Simulation summary

r2SCAN+rVV10 gives orthorhombic AgTeTl in Pnma an energy above hull of 0.0 meV/atom, a cohesive energy of 2.92 eV/atom, a density of 8.79 g/cm³ and a formation energy with spin-orbit coupling of -0.198 eV/atom. As measured, AgTeTl (Pnma) has a formation enthalpy of -64 kJ/mol (at 298 K, by electromotive force measurements).
r²SCAN predicts that Cs3SrZn2F9 in P-3m1 has a hole mass (in the ab plane) of 2.8 m_e and a hole mass (along c) of 3.0 m_e.